ZrPd4Au3 (I4/mmm) | r2SCAN meta-GGA | partial DOS of Zr 4d states at EF per eV and Zr atom 0.79 | partial DOS of Pd 4d states at EF per eV and Pd atom 0.26 | partial DOS of Au 5d states at EF per eV and Au atom 0.15
tetragonal PtPd4Sc5 (P4/mmm) | r2SCAN meta-GGA | unscreened free-carrier plasma energy ħω_p 6.34 eV | lowest unscreened intraband plasma energy over electric-field directions 5.86 eV | lowest volume plasmon energy Ep 10.81 eV | Q_LSP (−ε′/ε″) at 633 nm 0.98 | solar absorptivity of the opaque material 37 % | visible light transmittance of a 10 nm film 58 %
alpha-sodium molybdate, for T = 300 K | r2SCAN meta-GGA | phonon frequency below which 50% of the heat is carried 70 1/cm | phonon frequency below which 90% of the heat is carried 277 1/cm
tetragonal MgBaSb2 (P4/nmm) | r2SCAN+rVV10 | calculated bandgap 0.00 eV
TlMg2In2Cl7 (C2/m) | r2SCAN+rVV10 | Vzz at the In nucleus -2.73 ×10²¹ V/m² | ηQ(In) 0.87 | absolute value of the nuclear quadrupole coupling constant of indium 50.9 MHz | highest nuclear quadrupole resonance frequency of indium 7.95 MHz
tetragonal Al2CS (P-4m2), C-on-S antisite defect, at the defect's most favorable μ limit | r2SCAN with HSE06 band edges | defect formation energy ΔHD,q (q = -1, EF = EV) 4.21 eV | defect formation energy ΔHD,q (q = -2, EF = EV) 5.68 eV
NaLiGa2Se4 (I-4) | r2SCAN+rVV10 shifted to the HSE06 gap | long-wavelength limit of the optical refractive index n∞ 2.29 | high-frequency relative permittivity 5.25 | real part of the complex refractive index at 589 nm 2.42 | optical anisotropy Δn in the long-wavelength limit 0.034 | Δn(589 nm) 0.022 | Abbe value 13
La4AuIn12 (Im-3m) | r2SCAN meta-GGA | partial DOS of La 5d states at EF per eV and La atom 0.56 | partial DOS of La 4f states at EF per eV and La atom 0.16 | partial DOS of Au 5d states at EF per eV and Au atom 0.094 | partial DOS of In 5s states at EF per eV and In atom 0.090 | partial DOS of In 5p states at EF per eV and In atom 0.26
monoclinic ScCeK2S4 (P2/m) | r2SCAN+rVV10 | Vzz at the Sc nucleus 1.11 ×10²¹ V/m² | ηQ(Sc) 0.55 | absolute value of the nuclear quadrupole coupling constant of scandium 5.92 MHz | highest nuclear quadrupole resonance frequency of scandium 1.23 MHz
Pnma YF3(010) on R3m GeTe(11-20) | r2SCAN+rVV10 with HSE06 band edges | ΔEv (film relative to the substrate) -6.15 eV | ΔEc (film relative to the substrate) 3.46 eV
orthorhombic Mg6Sc5Y (Immm) | r2SCAN meta-GGA | partial DOS of Y 4d states at EF per eV and Y atom 1.67 | partial DOS of Sc 3d states at EF per eV and Sc atom 1.89
Cs5Fe3O6 (P212121) | r2SCAN+U | nearest-neighbour bond length d(Fe–O) 1.83 angstrom | nearest-neighbour bond length d(Cs–O) 2.85 angstrom
orthorhombic SnMg2GeN4 (Pmn21), P in an interstitial position | r2SCAN, against HSE06's band edges | donor level below the CBM 0.75 eV | depth of the defect's deepest level from the nearer band edge 1.24 eV
triclinic C13H11NO5 (P-1) | r2SCAN+rVV10 | ∂Eg/∂p -191 meV/GPa | calculated dE_g/d ln V 2.46 eV | calculated rate of change of the minimum vertical gap with the natural logarithm of volume 2.66 eV | B 12.9 GPa
Cu3Fe4V6O24 (P1), (01-1) surface, ending in O over half a plane of Cu2O2 and VO, from the bulk band edges | HSE06 hybrid DFT | surface ionisation energy 7.90 eV
monoclinic YAgK2Br6 (P21/c) | r2SCAN+rVV10 | nearest-neighbour bond length d(Y–Br) 2.78 angstrom | nearest-neighbour bond length d(Ag–Br) 2.82 angstrom | nearest-neighbour bond length d(K–Br) 3.25 angstrom
YCu5Au7 (Imm2) | r2SCAN meta-GGA | ε2^inter(0.5 eV) 126 | ε2^inter(0.75 eV) 90 | ε2^inter(1 eV) 50 | ε2^inter(1.25 eV) 27 | ε2^inter(1.5 eV) 18 | ε2^inter(2 eV) 11
CaIrO3-type magnesium metagermanate, O vacancy, on the 8f position with (x, y, z) = (0, 0.37, 0.56) | r2SCAN with HSE06 band edges (remark: further charges may be stable) | transition level (0/+2) above Ev 2.99 eV | transition level (0/+2) below Ec 1.74 eV | transition level (-2/0) above Ev 4.54 eV | transition level (-2/0) below Ec 0.19 eV
orthorhombic InNi4Nb (Cmcm) | r2SCAN meta-GGA | mean Bader basin volume V_Bader of Nb 12.9 Å³ | mean Bader basin volume V_Bader of Ni 12.6 Å³ | mean Bader basin volume V_Bader of In 18.4 Å³
cubic Ni4MgY (F-43m) | r2SCAN meta-GGA | first-neighbor distance r(Ni–Ni) 2.43 angstrom | nearest-neighbour bond length d(Mg–Ni) 2.88 angstrom | nearest-neighbour bond length d(Y–Ni) 2.88 angstrom
Rb2AgBr3Cl (Amm2) | r2SCAN+rVV10 shifted to the HSE06 gap | long-wavelength limit of the optical refractive index n∞ 2.17 | high-frequency relative permittivity 4.73 | real part of the complex refractive index at 589 nm 1.73 | optical anisotropy Δn in the long-wavelength limit 0.771 | Δn(589 nm) 0.231 | direct absorption onset at α = 1 μm⁻¹ 1.38 eV
orthorhombic CdP6N12H4 (Cmce) | r2SCAN meta-GGA | mean Bader basin volume V_Bader of Cd 14.6 Å³ | mean Bader basin volume V_Bader of P 3.4 Å³ | mean Bader basin volume V_Bader of N 15.3 Å³ | mean Bader basin volume V_Bader of H 2.9 Å³
tetragonal InZn2CuSe4 (I-42m), In vacancy | r2SCAN with HSE06 band edges | unpaired-electron count n_unp at a net charge of +2 1 | unpaired-electron count n_unp at a net charge of +1 0.00 | unpaired-electron count n_unp at a net charge of 0 1 | unpaired-electron count n_unp at a net charge of -1 2 | unpaired-electron count n_unp at a net charge of -2 1 | unpaired-electron count n_unp at a net charge of -3 0.00
hexagonal AgAl (P-6m2), 3/3 SL | DFT-LDA | volume 16.0 Å³ per atom; vs expt.: AgAl (R-3m): volume = 17.18 Å³/atom (diffraction)
tetragonal Ga3InAu4Ca2 (P-4m2) | r2SCAN meta-GGA | absorption cross section per unit volume of a small sphere in water from 400 to 700 nm 26 μm²/μm³ | absorption cross section per unit volume of a small sphere in water from 700 to 1350 nm 4.9 μm²/μm³
orthorhombic Zn5WTi6 (Cmmm) | r2SCAN meta-GGA (remark: metallic, and in good metals electrons carry most of the heat) | ratio of bulk to shear moduli (K/G) 2.33 | longitudinal wave velocity 5.34 km/s | shear wave velocity 2.79 km/s | mean sound speed 3.12 km/s | Debye temp. 373 K | minimal lattice thermal conductivity (k_min) 0.98 W m-1 K-1
double perovskite cesium sodium iron chloride (Fm-3m) | HSEsol | E_f -1.77 eV per atom
hexagonal ditungsten nitride (W2N) (P63/mmc), for T = 300 K | r2SCAN meta-GGA | phonon frequency below which 50% of the heat is carried 134 1/cm | phonon frequency below which 90% of the heat is carried 185 1/cm
hexagonal MoS2 (0001) on a cubic Rb3AuO (110) substrate | r2SCAN+rVV10 | W_sep 0.384 J m⁻² | shortest distance across the interface 3.25 angstrom
cubic SnCuRhZr (F-43m) | r2SCAN meta-GGA | average Zr Bader charge 1.56 e | average Rh Bader charge -1.29 e | average Cu Bader charge -0.28 e | average Sn Bader charge 0.01 e
orthorhombic ZnCd4S4Te (Imm2) | TASK (remark: doubtful) | hole effective mass mh* harmonically averaged over directions 0.557 m_0
tetragonal Mn2Gd2BaO7 (P42/mnm) | r2SCAN+U | unscreened free-carrier plasma energy ħω_p 2.15 eV | lowest unscreened intraband plasma energy over electric-field directions 0.01 eV | lowest volume plasmon energy Ep 12.96 eV | solar absorptivity of the opaque material 76 % | visible light transmittance of a 10 nm film 83 % | width of the hyperbolic region 0.47 eV